Computed values

CaMg4Pd (space group Cmcm) was studied in r2SCAN, where its lowest optical vibration at Γ equals 58 cm⁻¹ and its highest vibration at Γ, without the longitudinal shift equals 278 cm⁻¹. Ba3Al3SiGe2H3 (space group R3, no. 146) was studied in PBE+D3(BJ), where its hole mass (harmonic mean over directions) equals 0.673 m_e. BaNbO3F (space group Cmc21, no. 36) (start: r²SCAN) was studied in G0W0@r2SCAN, where its least direct gap by G0W0 from r2SCAN equals 5.95 eV and its excess of the least direct gap over the band gap by G0W0 from r2SCAN equals 0.62 eV. KScMo2O8 (space group P-3m1, no. 164) was studied in HSE06, where its calculated least direct gap equals 5.18 eV. MgZnMo3N5 (space group P3m1, no. 156) was studied in r2SCAN, where its net magnetic moment equals 0.00 μB/atom. EuTiN2 (space group Fd-3m) was studied in r2SCAN, where its density equals 7.70 g/cm³, its energy above competing phases equals 148 meV/atom, its cohesive energy equals 5.62 eV/atom and its states at Fermi level equals 0.50 per eV per atom. Ba2CrF6 (space group P-1, no. 2) was studied in r2SCAN+U, where its density equals 5.27 g/cm³. BaCu2Si2 (space group I4/mmm, no. 139) was studied in r2SCAN, where its share of sunlight that a flat surface absorbs equals 47 %, its plasmonic quality −ε1/ε2 at 555 nm equals 0.00, its reflectance at 555 nm equals 39 %, its transmittance of daylight through a film 10 nm thick equals 41 %, its contrast of the reflectance between polarisations at 555 nm equals 0 points and its ratio of the second-greatest to the greatest of the three principal plasma energies equals 0.84. NiCoF6 (space group P2/c, no. 13) was studied in r2SCAN+U, where its density equals 4.28 g/cm³ and its energy above competing phases equals 17 meV/atom. Co2NbGe (space group Fm-3m, no. 225) was studied in r2SCAN, where its largest atomic moment equals 1.42 μB, its magnetisation equals 0.66 T, its size of the spin polarisation at Fermi level equals 85 % and its lead of parallel spins over the best other order equals 32 meV per magnetic atom. Within r2SCAN+rVV10, zinc blende ZnTe is found to have a volume of 28.2 Å³/atom. As measured, ZnTe (F-43m) has a volume of 28.22 Å³/atom (diffraction). NiHgIn4 (space group Cmmm, no. 65) (wavelength: 633, thickness: 10) was studied in PBEsol, for the best-conducting or the mean polarisation, where its energy of the lowest plasmon for the best-conducting or the mean polarisation equals 11.41 eV.